## monoclinic TaTiF7 [P21]
r2SCAN+U+rVV10 results
volume: 12 Å³/atom

## orthorhombic GaCrVN [Pmma]
DFT (r2SCAN) results
volume: 12 Å³/atom

## (Si0.25Ge0.75)2ON2 [Cmc21], statistically disordered mixed crystal
DFT (r2SCAN) results
volume: 13 Å³/atom

## CdHg4Se3Te2 [Imm2], +1.6% biaxial strain in the (001) plane
SOGGA results
volume: 31 Å³/atom

## TiMoPt2Al4 [Pmm2]
DFT (PBEsol) results
volume: 15 Å³/atom

## hexagonal ZrScN [P-6m2], -0.75% (11-20) biaxial strain
DFT (r2SCAN) results
volume: 16 Å³/atom

## cubic Na3PoF [Pm-3m]
r2SCAN+rVV10 results
volume: 21 Å³/atom

## triclinic Ni4Pt3PdCo6 [P1]
PET-OMat-S (machine-learned potential) results
volume: 12 Å³/atom

## tetragonal NiMnCeGe2 [I-4m2]
MS-PBEl results
remark: doubtful
volume: 17 Å³/atom

## tetragonal SnPbTe2 [P4/mmm], -1.5% (001) biaxial strain
PET-MAD-S 1.6 (machine-learned potential) results
volume: 33 Å³/atom

## cubic AlZnRhTi [F-43m]
DFT (r2SCAN) results
volume: 14 Å³/atom

## tetragonal Cs2GeCl5Br [I4mm], +1.6% [110] uniaxial strain
vdW-DF2 results
volume: 33 Å³/atom

## KNaFeO3 [C2/c]
r2SCAN+U results
volume: 14 Å³/atom

## monoclinic Sc3GeTe2 [C2/c]
DFT (r2SCAN) results
volume: 24 Å³/atom

## orthorhombic C2N2Se3 [Pnma], external pressure of 1 GPa
r2SCAN+D4 results
volume: 20 Å³/atom
lab value: C2N2Se3 (Pnma) at ambient pressure: volume = 21.32 Å³/atom (125 K, diffraction)

## monoclinic HgLiCsCl4 [P21/m]
r2SCAN+rVV10 results
volume: 28 Å³/atom

## rhombohedral ordered InSe0.75S0.25 [R3m], -1% (0001) biaxial strain
HSE06+D3(BJ) results
volume: 27 Å³/atom

## MnRh2IrO8 [Cmmm]
r2SCAN+U results
volume: 10 Å³/atom

## triclinic Ba6Mo5O24As [P-1]
r2SCAN+U results
volume: 17 Å³/atom

## monoclinic PbMgAt4 [C2/m]
r2SCAN+rVV10 results
volume: 41 Å³/atom

## cubic dicobalt silicide [Fm-3m]
r2SCAN+rVV10 results
volume: 12 Å³/atom
lab value: Co2Si (Pnma): volume = 10.89 Å³/atom (diffraction)

## full-Heusler Fe2TaAl [Fm-3m]
DFT (r2SCAN) results
volume: 13 Å³/atom

## tetragonal Cr3V2 [I4/mmm]
DFT (r2SCAN) results
volume: 12 Å³/atom

## Pd2CuSn4 [R-3m]
DFT (r2SCAN) results
volume: 21 Å³/atom